The element No has a first ionisation energy of 639 kJ/mol. The measured first ionisation energy of Lr is 479 kJ/mol.